According to DFT-PBEsol, CaAgAsO4 in I-4, #82 has a bulk modulus of 43 GPa. At the DFT-r2SCAN level, YZrBi in I4/mmm shows a density of states within about 0.2 eV of the Fermi level of 0.977 states/eV per atom. According to DFT-r2SCAN, Rh4MgCa in F-43m, #216 has a nearest neighbours (Rh–Rh) of 2.60 Å, a nearest neighbours (Ca–Rh) of 3.06 Å and a nearest neighbours (Mg–Rh) of 3.06 Å. According to HSE06+SOC, Bi2Ni4Zr3Sb2 in I-42m, #121 has a undoped Seebeck coefficient (300 K) of 62 μV/K, a undoped Seebeck coefficient (600 K) of -16 μV/K and a undoped Seebeck coefficient (900 K) of -57 μV/K. According to DFT-r2SCAN, Ru5V4Sc in P4/mmm, #123 has a mean Bader charge (Sc) of 1.48 e, a mean Bader charge (V) of 1.12 e and a mean Bader charge (Ru) of -1.19 e. At the DFT-PBEsol level, Fe2CoNi8 in C2/m shows a density of states within about 0.4 eV of the Fermi level of 1.090 states/eV per atom, a spin polarisation near the Fermi level of -50.03 % and a largest spin moment on one atom of 2.666 μB. At the DFT-HSE06 level, TiHf3CN3 in Pm-3m, #221 shows a lowest optical phonon at the zone centre (negative if imaginary) of 153.8 cm⁻¹. At the DFT-r2SCAN level, Zn3Pd2Sr in Cmcm, #63 shows a field gradient Vzz (Sr) of -4.78 ×10²¹ V/m², a field gradient's asymmetry (Sr) of 0.38, a quadrupole coupling size (Sr) of 35.3 MHz, a highest NQR line (Sr) of 5.81 MHz, a field gradient Vzz (Pd) of -9.06 ×10²¹ V/m² and a field gradient's asymmetry (Pd) of 0.19. According to DFT-PBEsol, BaZn2Si2 in I4/mmm has a resistivity from phonons at 300 K (in the basal plane) of 18.90 μΩ cm, a resistivity from phonons at 300 K (along c) of 29.82 μΩ cm, an electron-phonon coupling constant λ of 0.296 and an electrons' mean free path at 300 K of 12.40 nm. According to DFT-r2SCAN, CuScZrSe4 in Imma has a nearest neighbours (Cu–Se) of 2.40 Å, a nearest neighbours (Zr–Se) of 2.68 Å and a nearest neighbours (Sc–Se) of 2.70 Å. At the DFT-r2SCAN level, InMg in C2/m, #12 shows a field gradient Vzz (Mg) of -0.23 ×10²¹ V/m², a field gradient's asymmetry (Mg) of 0.54, a quadrupole coupling size (Mg) of 1.10 MHz, a highest NQR line (Mg) of 0.313 MHz, a field gradient Vzz (In) of -9.46 ×10²¹ V/m² and a field gradient's asymmetry (In) of 0.16. According to HSE06+SOC, free holes in SrBa2TeO6 in R-3, #148 has a Seebeck coefficient at 600 K (doping 1e+18 per cm³) of 842 μV/K, a Seebeck coefficient at 600 K (doping 1e+19 per cm³) of 644 μV/K, a Seebeck coefficient at 600 K (doping 1e+20 per cm³) of 446 μV/K and a Seebeck coefficient at 600 K (doping 1e+21 per cm³) of 248 μV/K. According to r²SCAN+rVV10 with HSE06 band edges, interstitial Se in Zn3TeSe2 in Cc (in the growth that favours it most) has a formation energy with Fermi level at valence band top (charge +2) of 2.40 eV, a formation energy with Fermi level at valence band top (charge +1) of 2.56 eV, a formation energy with Fermi level at valence band top (charge 0) of 2.86 eV, a formation energy with Fermi level at valence band top (charge -1) of 5.32 eV and a formation energy with Fermi level at valence band top (charge -2) of 7.35 eV. At the DFT-PBEsol level, In3CsBr4 in Cmmm, #65 shows a calculated band gap of 1.54 eV. At the r²SCAN+rVV10 with HSE06 band edges level, ZrC(100) (Fm-3m)/SrSiO3(11-1) (C2/c) (remark: this method failed a lab check: a barrier's change between two metals on one substrate) shows an electron barrier of 2.29 eV and a hole barrier of 4.16 eV. According to DFT-r2SCAN, Pt7LaSb2P2 in I4/mmm, #139 has a states at Fermi level with spin-orbit coupling of 0.36 per eV per atom. According to r²SCAN+rVV10 with HSE06 band edges, ZrO2(001) (P42/nmc) covered by BaSnO3(100) (Pm-3m) has a valence offset (film less substrate) of 1.11 eV and a conduction offset (film less substrate) of -2.00 eV. At the DFT-PBEsol level, β-Ga2O3 in C2/m, #12 (remark: without LO-TO splitting) shows a top optical phonon of 733 cm-1. Experiment gives it a highest zone-centre phonon of 766.2 cm⁻¹ (beta (monoclinic), single crystal, Raman spectroscopy). According to DFT-r2SCAN, SrLaGa3O7 in Cmm2 (remark: signs depend on the cell's orientation) has a Pockels coefficient (r51) of -0.82 pm/V, a Pockels coefficient (r42) of 0.41 pm/V, a Pockels coefficient (r33) of 0.40 pm/V, a Pockels coefficient (r13) of 0.26 pm/V and a Pockels coefficient (r23) of 0.05 pm/V. According to r²SCAN+U, CrMnNaF6 in P321, #150 (remark: the magnetic order is undecided) has a net moment of 0.67 μB/atom. Experimentally, CrMnNaF6 (phase not stated) has a saturation moment per atom of 0.67 μB (4.2 K). At the HSE06+D3(BJ) level, C16H6Cl2N4 in P21/c, #14 (at 2 GPa) shows a mean electron mass of 1.89 m_e. At the r²SCAN+D3(BJ) level, TiMo2Se6 in P3m1 (-1% biaxial strain in the (0001) plane) shows a lattice constant a of 3.325 Å, a lattice constant c of 19.32 Å, a density of 6.405 g/cm³, a mean distance to the nearest neighbour of 2.526 Å, a shortest distance from Mo to its first shell of neighbours of 2.528 Å and a longest distance from Mo to its first shell of neighbours of 2.530 Å. According to DFT-r2SCAN, Cu5Sc4La in P4/mmm, #123 has a colour CIELAB (L*) of 71, a colour CIELAB (a*) of 8, a colour CIELAB (b*) of 5 and a colour CIELAB (C*) of 9. At the DFT-r2SCAN level, Sn2Rh7Sr3 in R-3m, #166 shows a field gradient Vzz (Sn) of -21.1 ×10²¹ V/m² and a field gradient's asymmetry (Sn) of 0.00.